Computed values

Na2CuFe3O8 (P1) by r2SCAN meta-GGA => enthalpy of formation -1.42 eV per atom
Ti2Rh (I4/mmm) by r2SCAN meta-GGA => enthalpy of formation -0.67 eV per atom
Sr2Rh3As (R-3m) by r2SCAN meta-GGA => magnetic moment 0.00 μ_B/atom
Os2OCl8 (P-1) by r2SCAN+rVV10 => computed energy band gap 0.70 eV
SnS (I41/amd) by HSE06 hybrid DFT => computed direct gap E_g^dir 1.46 eV; vs measured: SnS (orthorhombic, Pnma): smallest direct gap 1.3 eV
NiCu (P4/mmm), at the lattice parameters of IrCu by DFT (PBEsol) => computed energy band gap 0.00 eV
face-centered cubic Ir by DFT (PBE) => density of states N(E) averaged over approximately E_F ± 0.2 eV 0.949 states/eV per atom, ⟨v_F⟩ 7.753 10⁵ m/s, orientationally averaged unscreened plasma frequency 10.46 eV, direction-averaged resistivity scaling figure of merit (ρ_0λ) 3.736 10⁻¹⁶ Ω m²; vs measured: Ir (Fm-3m): product of resistivity and mean free path 3.8 10⁻¹⁶ Ω m² (film, 295 K, by Fuchs' model, Fuchs-Sondheimer fit of resistivity against thickness)
RbLuSe2 (R-3m) by HSEsol => computed energy band gap 2.67 eV
Gd2Cl3 (C2/m) by r2SCAN meta-GGA => ρ_calc 5.09 g/cc, energy relative to competing phases -20 meV atom⁻¹, cohesive energy (E_coh) 4.52 eV per atom; vs measured: Gd2Cl3 (Cm): density 5.21 g/cm³ (single crystal, X-ray density, X-ray diffraction)
CsFeSiO4 (Cc) by r2SCAN meta-GGA => ρ_calc 3.86 g/cc, cohesive energy (E_coh) 5.43 eV per atom
SrSb3 (Pm-3m), wavelength: 513, thickness: 10 by r2SCAN+rVV10 => chroma in the L*a*b* color space 6, planar-surface α_s 19 %, light transmittance τ_v of a layer of thickness 10 nm under daylight illumination 25 %, spectral width of the hyperbolic region 0.00 eV, polarization-dependent reflectance difference (513 nm) 0 points
K3Ag3Sb2 (R-3m) by r2SCAN meta-GGA => computed Kane parameter E_p for the transition across the lowest direct bandgap 4.10 eV
scheelite-type RbReO4 by r2SCAN meta-GGA => mean atomic volume 18.8 A^3/atom
cubic UN, spin polarisation off by r2SCAN meta-GGA => mean atomic volume 14.2 A^3/atom; vs measured: UN (Fm-3m): volume 14.62 Å³/atom (diffraction)
C (Fd-3m), +1.6% uniaxial strain along [001], other dimensions held by MEAM (force field) (remark: without LO-TO splitting) => top zone-centre optical mode 726 cm⁻¹; vs measured: unstrained C (diamond, Fd-3m): highest zone-centre phonon 1331 cm⁻¹ (Raman)
AlVO4 (I-4) by evGW0 => computed energy band gap 7.29 eV